r2SCAN+rVV10 run on Ni2B(101)/Cu(111) interface, lattice match 2 finished: ideal work of separation = 3.59 J/m^2, shortest distance across the interface = 2.06 Å, contact potential difference Φ(Ni2B) − Φ(Cu) = 0.00697 eV
r2SCAN+U run on Cs2Cu2P6O18·8H2O (space group P-1) finished: avg. Bader vol. (Cs) = 37.6 Å³, avg. Bader vol. (Cu) = 9.5 Å³, avg. Bader vol. (H) = 1.7 Å³, avg. Bader vol. (P) = 2.9 Å³, avg. Bader vol. (O) = 17.0 Å³
r2SCAN+rVV10 run on Ag3InGa2Se6 (space group I-4) finished: largest principal value of the r2SCAN BTE lattice thermal conductivity tensor at 300 K = 0.51 W/mK
r2SCAN+U run on barium plutonium oxide BaPuO3 (space group Pnma) finished: spontaneous magnetization = 0.55 T
r2SCAN+U and HSE06 run on In1 Mn1 O6 Te1 (space group Pc) (remark: signs depend on the cell's orientation) finished: piezoelectric stress coefficient e11 = -0.10 C/m², piezoelectric stress coefficient e12 = 0.04 C/m², piezoelectric stress coefficient e13 = -0.17 C/m², piezoelectric stress coefficient e15 = -0.15 C/m², piezoelectric stress coefficient e24 = -0.10 C/m², piezoelectric stress coefficient e26 = -0.32 C/m²
r2SCAN+rVV10 run on Ca2AlO3Cl (space group P4/nmm) finished: per-atom electron population of the occupied Al(3p) states = 0.7, centre of gravity of the occupied Al 3p states with respect to the top of the valence band = -4.16 eV, per-atom electron population of the occupied O(2p) states = 5.3, centre of gravity of the occupied O 2p states with respect to the top of the valence band = -2.55 eV, per-atom electron population of the occupied Cl(3p) states = 5.7, centre of gravity of the occupied Cl 3p states with respect to the top of the valence band = -3.02 eV
r2SCAN+rVV10 and r2SCAN run on P2 S7 (space group P-1) finished: strongest IR peak position = 682 cm-1, IR intensity of the most intense mode = 743 km/mol, total IR intensity = 2418 km/mol, maximum polar LO phonon wavenumber = 707 cm-1
r2SCAN+rVV10 run on Cs2PtBrCl5 (space group I4mm) finished: elastic constant C11 = 29.1 GPa, elastic constant C12 = 7.1 GPa, elastic constant C13 = 12.0 GPa, elastic constant C33 = 23.0 GPa, elastic constant C44 = 11.5 GPa, elastic constant C66 = 7.5 GPa
r2SCAN+rVV10 with HSE06 band edges run on V(110)/As2Se3(010) contact (remark: this method failed a lab check: a barrier's change between two metals on one substrate) finished: electron Schottky barrier = 1.66 eV, hole Schottky barrier = 0.303 eV
r2SCAN+rVV10 shifted to the HSE06 gap run on B1 Cl18 Rb4 Zr6 (space group C2/m) finished: long-wavelength refractive index = 2.17, ion-clamped dielectric constant = 4.72, real refractive index (589 nm) = 2.29, long-wavelength refractive-index anisotropy = 0.028, Δn at 589 nm = 0.152, direct absorption onset at α = 1 μm⁻¹ = 1.81 eV
r2SCAN meta-GGA run on RhPt3Sn2 (space group Pmc21) finished: CIELAB lightness L* = 79, CIE a* = 1, b* coordinate in CIELAB colour space = 4, chroma (C*_ab) = 4
HLE17 run on H2 O7 Ti3 (space group C2/m), at the r2SCAN+rVV10 geometry finished: theoretical band-gap energy = 3.14 eV; vs experiment: H2 O7 Ti3 (layered trititanate, C2/m): band gap = 3.65 eV (nanostructure, UV-vis diffuse reflectance)
DFT (PBEsol) run on ordered Ba0.5Sr0.5Al (space group Cmcm) finished: atomic volume = 38.2 Å3/atom
r2SCAN meta-GGA run on La2Bi2Ti3O12 (space group Fmm2) finished: dω/dP of the highest-frequency phonon = 5.6 cm-1/GPa, mode Grüneisen parameter γ(ω_max) = 0.65, bulk modulus = 97 GPa
DFT (PBEsol) run on lithium strontium silver oxide LiSr2AgO4 (space group P4/mmm), uniaxial strain ε = +3% along [001] (remark: without LO-TO splitting) finished: highest Γ-point phonon frequency = 588 cm-1
r2SCAN meta-GGA run on Ca1 Mn1 O1 S1 (space group Cmc2_1), neutral native Mn interstitial (Mn_i), 32-atom supercell (remark: not the ground state) finished: total magnetization of the cell = 43 μB, largest single-site spin moment (m_max) = 4.079 μB
r2SCAN+rVV10 run on thallium tungsten oxide Tl2WO6 (space group Pbcn) finished: total magnetic moment per atom = 0.00 μ_B/atom
r2SCAN meta-GGA run on Sc2NbRu3 intermetallic (space group Cmmm) finished: CIELAB lightness L* = 78, CIE a* = 0.00, b* coordinate in CIELAB colour space = 0.00, chroma (C*_ab) = 0.00
HSE06 hybrid DFT run on scandium indium gallium oxide ScIn2Ga3O9 (space group P6_3cm) finished: theoretical smallest direct band-gap energy E_g,dir = 3.94 eV, theoretical electronic band gap E_g with SOC included = 3.93 eV
r2SCAN meta-GGA run on niobium vanadium germanide Nb5V5Ge6 (space group Amm2) finished: D(E_F) = 0.54 per eV per atom
r2SCAN meta-GGA run on Ta18Nb8HgBi4 intermetallic (space group P4/mmm) finished: rigidity modulus = 25 GPa, Young's modulus E = 65 GPa
DFT (PBEsol) run on PtPd3Ni4 (space group I4/mmm), (100) surface, 7.5 Å film finished: density of states N(E) averaged over approximately E_F ± 0.2 eV = 1.642 states/eV per atom, spin polarization near the Fermi level = -67.25 %, largest single-site spin moment (m_max) = 0.847 μB
r2SCAN meta-GGA run on Bi1 Ge2 Pd8 (space group C2/m) finished: formation energy = -0.39 eV/atom
DFT (PBEsol) run on As2 Mo1 Si2 Ta1 (space group P4mm) finished: elastic stiffness c33 = 339.9 GPa, elastic stiffness c44 = 114.7 GPa, ħω_p (directional average) = 3.421 eV, in-plane Drude plasma frequency = 3.437 eV, intraband plasma frequency ω_p (E ∥ c) = 3.388 eV, directionally averaged resistivity–mean free path product = 18.82 10⁻¹⁶ Ω m²